Simulation summary

Crystal, Space group, Theory, Result, expt.
Ba2Ir3As4, "Fmmm, #69", r2SCAN, energy above hull (E_hull) 80 meV atom⁻¹; cohesive energy 4.84 eV/atom; total DOS at the Fermi energy 0.72 per eV per atom; band value of the electronic specific heat coefficient 15.21 mJ/(mol K²); ρ_calc 8.97 g cm⁻³; formation energy with SOC -0.722 eV/atom, -
Ag4Ir6O19, "Imm2, #44", r2SCAN, energy above hull (E_hull) 82 meV atom⁻¹; cohesive energy 4.30 eV/atom; total DOS at the Fermi energy 0.52 per eV per atom; band value of the electronic specific heat coefficient 35.7 mJ/(mol K²); ρ_calc 7.79 g cm⁻³; formation energy with SOC -0.591 eV/atom, -
BaSrAl2, "Amm2, #38", r2SCAN, energy above hull (E_hull) 69 meV atom⁻¹; cohesive energy 2.95 eV/atom; total DOS at the Fermi energy 0.97 per eV per atom; band value of the electronic specific heat coefficient 9.16 mJ/(mol K²); ρ_calc 3.18 g cm⁻³, -
UPt2Si2, P4/nmm, r2SCAN, energy above hull (E_hull) 0.0 meV atom⁻¹; cohesive energy 6.21 eV/atom; total DOS at the Fermi energy 0.48 per eV per atom; band value of the electronic specific heat coefficient 5.60 mJ/(mol K²); ρ_calc 12.97 g cm⁻³; formation energy with SOC -0.961 eV/atom, Sommerfeld coefficient = 32 mJ/(mol K²) (roughly)
Zr2Cu3AuAl2, P3m1, r2SCAN, energy above hull (E_hull) 33 meV atom⁻¹; cohesive energy 4.66 eV/atom; total DOS at the Fermi energy 0.38 per eV per atom; band value of the electronic specific heat coefficient 7.28 mJ/(mol K²); ρ_calc 8.05 g cm⁻³; formation energy with SOC -0.464 eV/atom, -
CaPdCd2, "Pnma, #62", r2SCAN, energy above hull (E_hull) 0.0 meV atom⁻¹; cohesive energy 2.61 eV/atom; total DOS at the Fermi energy 0.48 per eV per atom; band value of the electronic specific heat coefficient 4.52 mJ/(mol K²); ρ_calc 6.90 g cm⁻³, -
CrNi6Ga, "P4/mmm, #123", r2SCAN, energy above hull (E_hull) 9 meV atom⁻¹; cohesive energy 4.41 eV/atom; total DOS at the Fermi energy 0.91 per eV per atom; band value of the electronic specific heat coefficient 17.12 mJ/(mol K²); ρ_calc 8.97 g cm⁻³, -
Hf2Cr2Si2C, "C2/m, #12", r2SCAN, energy above hull (E_hull) 125 meV atom⁻¹; cohesive energy 5.76 eV/atom; total DOS at the Fermi energy 0.59 per eV per atom; band value of the electronic specific heat coefficient 9.80 mJ/(mol K²); ρ_calc 8.96 g cm⁻³; formation energy with SOC -0.519 eV/atom, -
Ti2Fe3Ge, "P6_3/mmc, #194", r2SCAN, energy above hull (E_hull) 0.0 meV atom⁻¹; cohesive energy 4.92 eV/atom; total DOS at the Fermi energy 0.38 per eV per atom; band value of the electronic specific heat coefficient 5.34 mJ/(mol K²); ρ_calc 6.93 g cm⁻³, -
La3Y2Au3, Immm, r2SCAN, energy above hull (E_hull) 92 meV atom⁻¹; cohesive energy 4.42 eV/atom; total DOS at the Fermi energy 0.85 per eV per atom; band value of the electronic specific heat coefficient 16.00 mJ/(mol K²); ρ_calc 8.69 g cm⁻³; formation energy with SOC -0.652 eV/atom, -
Cu5AgAu4, "Pmmm, #47", r2SCAN, energy above hull (E_hull) 32 meV atom⁻¹; cohesive energy 3.63 eV/atom; total DOS at the Fermi energy 0.28 per eV per atom; band value of the electronic specific heat coefficient 6.6 mJ/(mol K²); ρ_calc 13.89 g cm⁻³; formation energy with SOC -0.034 eV/atom, -
Sr2MgIrGa2, Ibam, r2SCAN, energy above hull (E_hull) 71 meV atom⁻¹; cohesive energy 3.45 eV/atom; total DOS at the Fermi energy 0.55 per eV per atom; band value of the electronic specific heat coefficient 7.80 mJ/(mol K²); ρ_calc 5.85 g cm⁻³; formation energy with SOC -0.428 eV/atom, -